Computed values

α-Sr2VO4 in I4/mmm was studied in PBEsol+DMFT, where its Sommerfeld coefficient equals 33.656 mJ/(mol K²).
Zr2TiSn in P4/mmm was studied in PBEsol+DMFT, where its Sommerfeld coefficient equals 12.868 mJ/(mol K²).
AlCo3RuTi3 in C2221, #20 was studied in PBEsol+DMFT, where its Sommerfeld coefficient equals 29.760 mJ/(mol K²).
A (100)-cut slab of AgPd2Ti2 (about 15 Å thick (on the ordered crystal's own axes), with Ni for the outermost Pd) was studied in PBEsol+DMFT, where its Sommerfeld coefficient equals 19.850 mJ/(mol K²).
a (110)-oriented Mn5NbV4 surface in P4/mmm, #123 (6.1 Å film) was studied in PBEsol+DMFT, where its Sommerfeld coefficient equals 77.52 mJ/(mol K²).
CrHf2N4Ti in P2/m, #10 was studied in PBEsol+DMFT, where its Sommerfeld coefficient equals 21.712 mJ/(mol K²).
When VN (Fm-3m) is measured, the Sommerfeld coefficient is 8.6 mJ/(mol K²) (B1, low-temperature specific heat). Within PBEsol+DMFT, rock-salt VN in Fm-3m is found to have a Sommerfeld coefficient of 5.936 mJ/(mol K²).
Measurements on NiTe2 (P-3m1) find a Sommerfeld coefficient of 4.59 mJ/(mol K²) (from the low-temperature heat capacity, on a single crystal). Within PBEsol+DMFT, 1T-NiTe2 in P-3m1 is found to have a Sommerfeld coefficient of 4.089 mJ/(mol K²).
Ge2IrNi2Ti in P4mm, #99 was studied in PBEsol+DMFT, where its Sommerfeld coefficient equals 15.114 mJ/(mol K²).
Within PBEsol+DMFT, TiSi2S6 in P-31m is found to have a Sommerfeld coefficient of 0.603 mJ/(mol K²).
Within PBEsol+DMFT, CIn2NV4 in P-3m1, #164 is found to have a Sommerfeld coefficient of 17.312 mJ/(mol K²).
Within PBEsol+DMFT, Al2FeNi in P4/mmm, #123 is found to have a Sommerfeld coefficient of 6.008 mJ/(mol K²).
CaCo5 in P6/mmm, #191 (+1.2% shear strain between [11-20] and [1-100]) was studied in PBEsol+DMFT, where its Sommerfeld coefficient equals 118.56 mJ/(mol K²).
Rh2TaZr in P4/mmm, #123 was studied in PBEsol+DMFT, where its Sommerfeld coefficient equals 8.140 mJ/(mol K²).
Within PBEsol+DMFT, Pt5Ti in Cmmm, #65 is found to have a Sommerfeld coefficient of 11.844 mJ/(mol K²).
AgAu2Nb in P4/mmm, #123 was studied in PBEsol+DMFT, where its Sommerfeld coefficient equals 6.684 mJ/(mol K²).
Al8Pt7Ru in Pm-3m, #221 was studied in PBEsol+DMFT, where its Sommerfeld coefficient equals 17.17 mJ/(mol K²).
Within PBEsol+DMFT, TiPtGe in P63/mmc is found to have a Sommerfeld coefficient of 7.137 mJ/(mol K²).
Within PBEsol+DMFT, Cu2Fe3Ho in P6/mmm, #191 is found to have a Sommerfeld coefficient of 77.82 mJ/(mol K²).
Within PBEsol+DMFT, CoCuP2Sr2 in P-6m2, #187 is found to have a Sommerfeld coefficient of 15.636 mJ/(mol K²).
a (10-10)-oriented ScTi2Zn6 surface in P6/mmm, #191 (6.4 Å film) was studied in PBEsol+DMFT, where its Sommerfeld coefficient equals 33.237 mJ/(mol K²).
Within PBEsol+DMFT, Tl2RhF6 in Fm-3m (-3% uniaxial strain along [110]) is found to have a Sommerfeld coefficient of 23.391 mJ/(mol K²).
Within PBEsol+DMFT, Fe2Mn5 in Immm is found to have a Sommerfeld coefficient of 50.512 mJ/(mol K²).
Within PBEsol+DMFT, Ag4CuMo3 in P2/m, #10 is found to have a Sommerfeld coefficient of 17.296 mJ/(mol K²).